r2SCAN meta-GGA gives BaCa₂Ge₂ in #11 a theoretical band gap of 0.00 eV.
Boltzmann equation in the hybrid HSE06 gives half-Heusler LaPdBi (temperature: 300) a mean lattice thermal conductivity at 300 K by the Boltzmann equation in HSE06 of 3.44 W/(m K), a lattice thermal conductivity in its worst direction at 300 K by the Boltzmann equation in HSE06 of 3.44 W/(m K), a ratio of the best direction's lattice thermal conductivity to the worst's at 300 K by the Boltzmann equation in HSE06 of 1.00, a mean width of the phonons, as a share of their frequency, at 300 K by the Boltzmann equation in HSE06 of 1.00 % and a share of the lattice thermal conductivity that is tunnelling between modes at 300 K by the Boltzmann equation in HSE06 of 1.00 %.
r²SCAN with HSE06 band edges gives F on O's site in Y2Hf2O5Se2 in I4/mmm (site 8g at 0 0.5 0.1, in the growth that favours it most) a formation energy with Fermi level at valence band top (charge 0) of 1.37 eV and a formation energy with Fermi level at valence band top (charge -1) of 3.61 eV.
r²SCAN + SOC gives RbTlCl₂ in #123 a valence spin splitting of 0.00 meV, a valence spin splitting coefficient α of 0.00 eV Å, a conduction spin splitting of 0.00 meV and a conduction spin splitting coefficient α of 0.00 eV Å.
r2SCAN meta-GGA gives Y₂CoZnC in #123 an electrons per atom (filled shells, Y 4d) of 2.3, a band centre from the Fermi level (filled shells, Y 4d) of -2.31 eV, an electrons per atom (filled shells, Co 3d) of 7.7, a band centre from the Fermi level (filled shells, Co 3d) of -2.54 eV, an electrons per atom (filled shells, Zn 3d) of 9.9 and a band centre from the Fermi level (filled shells, Zn 3d) of -7.40 eV.
r²SCAN+rVV10 gives Y6BiSb3Se2 in C2/m an energy of formation of -1.57 eV per atom.
r2SCAN meta-GGA gives YMg₂Au₄Ga in #166 a states at the Fermi level of 0.34 per eV per atom.
HSE06 hybrid DFT predicts that Mg₂GaSi in #38 (remark: without LO-TO splitting) has a top optical phonon of 344 cm⁻¹.
r2SCAN meta-GGA predicts that PbO2 in C2/m (at 300 K) has a frequency below which heat is carried in 100 nm grains (50%) of 72 cm-1 and a frequency below which heat is carried in 100 nm grains (90%) of 196 cm-1.
Experiment gives C6H2BrF3 (Pc) a volume of 13.12 Å³/atom (120 K, diffraction). r²SCAN+rVV10 predicts that C₆H₂BrF₃ in #7 has a volume of 12.4 Å³ per atom.
r²SCAN+rVV10 gives PbSn₃Te₄ in #65 an elastic constant (C44) of 17.7 GPa, an elastic constant (C55) of 65.0 GPa and an elastic constant (C66) of 17.4 GPa.
r2SCAN meta-GGA predicts that CaLa3O4Se3 in Amm2 has a unscreened plasma energy of free electrons of 3.13 eV, a least unscreened plasma energy over polarisations of 0.19 eV, a lowest plasmon of 3.39 eV, a width of clear window above plasmon of 0.00 eV, a plasmonic quality −ε1/ε2 at 633 nm of 1.1 and a sunlight absorbed by an opaque piece of 67 %.
r²SCAN + SOC predicts that NbRhGe in F-43m (remark: The undoped crystal's own electrons and holes change the coefficient by 10 μV/K or more up to 10¹⁹ per cm³ at 900 K, and the second set's often at heavier doping and lower temperature too. Those values hang on the gap, and on giving electrons and holes the same relaxation time. HSE06 gives these bands a gap of 1.33 eV) has a undoped Seebeck coefficient with scattering by density of states (600 K) of -685 μV/K and a undoped Seebeck coefficient with scattering by density of states (900 K) of -486 μV/K.
r²SCAN+rVV10 predicts that Tl₂PaBr₄Cl₂ in #12 has a mean Bader basin volume (Tl) of 33.0 Å³, a mean Bader basin volume (Pa) of 19.9 Å³, a mean Bader basin volume (Br) of 36.3 Å³ and a mean Bader basin volume (Cl) of 31.6 Å³.
r²SCAN+rVV10 predicts that zinc thioindate (ZnIn₂S₄) in #160 has an elastic constant (C11) of 109 GPa, an elastic constant (C12) of 48.6 GPa, an elastic constant (C13) of 28.6 GPa, an elastic constant (C33) of 64.4 GPa, an elastic constant (C44) of 12.5 GPa and an elastic constant (C14) of -3.5 GPa.
HSE06 hybrid DFT predicts that Ba2LaRuO6 in R-3 (remark: not the ground state) has a lowest optical phonon at the zone centre (negative if imaginary) of 35.13 cm⁻¹.
HSE06 hybrid DFT gives Na substituting for Cu in LaCuO3 in R-3c (1 in 8) (remark: doubtful: the cell isn't fully relaxed) a density of states within about 0.4 eV of the Fermi level of 0.036 states/eV per atom.
r²SCAN+rVV10 gives a random solid solution of Pb₀.₂₅Mn₀.₇₅Se in #225 an energy of formation of -0.79 eV per atom.
r²SCAN+rVV10 gives CeNI in #129 a shear modulus of 27.1 GPa, a Young's modulus of 65.7 GPa, a Poisson ratio of 0.21, a density of 6.36 g/cm³, a hydrostatic bulk modulus of 27.9 GPa and a universal anisotropy index of 3.8.
r²SCAN+rVV10 gives Mg₂P₂Se₆ in #148 a rms displacement along one axis at 0 K (Mg) of 0.062 Å, a rms displacement along one axis at 0 K (P) of 0.046 Å and a rms displacement along one axis at 0 K (Se) of 0.045 Å.
r²SCAN+rVV10 predicts that Sr₂C₂S in #166 has a net moment of 0.00 μB per atom.
MACE-MPA-0 (machine-learned potential) gives CoNi₄Ag₃ in #99 (+3% biaxial strain parallel to (100)) an energy relative to the unstrained cell of 10.28 meV/atom and a mean in-plane stress, positive in tension of 3.688 GPa.
r2SCAN meta-GGA gives pseudowollastonite-type strontium metagermanate a shear modulus of 38 GPa and a Young's modulus of 97 GPa.
Experimentally, NiPt (disordered, Fm-3m) has a saturation moment per atom of 0.25 μB (disordered, vibrating sample magnetometer). r2SCAN meta-GGA predicts that NiPt in #26 has a net moment of 0.64 μB per atom.
PET-OMAD-S (machine-learned potential) gives RuPdAlGa in #47 an energy of formation of -0.69 eV per atom.
optB88-vdW gives TaNi in #221 a theoretical band gap of 0.00 eV.
r2SCAN meta-GGA predicts that Mg2RuH6 in Fm-3m has an elastic constant (C11) of 162 GPa, an elastic constant (C12) of 41.0 GPa and an elastic constant (C44) of 55.4 GPa.
r2SCAN meta-GGA gives CsSrVO4 in P21/m an electrons per atom (filled shells, Cs 5p) of 6.0, a band centre from the valence band top (filled shells, Cs 5p) of -6.22 eV, an electrons per atom (filled shells, V 3d) of 3.0, a band centre from the valence band top (filled shells, V 3d) of -2.37 eV, an electrons per atom (filled shells, O 2p) of 5.0 and a band centre from the valence band top (filled shells, O 2p) of -1.32 eV.
r2SCAN meta-GGA gives NbCo₄Au in #216 a net moment of 0.99 μB per atom.
r2SCAN meta-GGA gives SrPd₂Si₂ in #139 a width of hyperbolic range of 0.00 eV and a mean interband ε2 from 800 to 2500 nm of 26.
r2SCAN meta-GGA gives In₂AlP₃ in #9 a bulk modulus of 75 GPa.
WC predicts that PbCdZn₂Se₄ in #156 (remark: doubtful: it includes the strain energy of another functional's geometry) has an energy of formation of -0.48 eV per atom.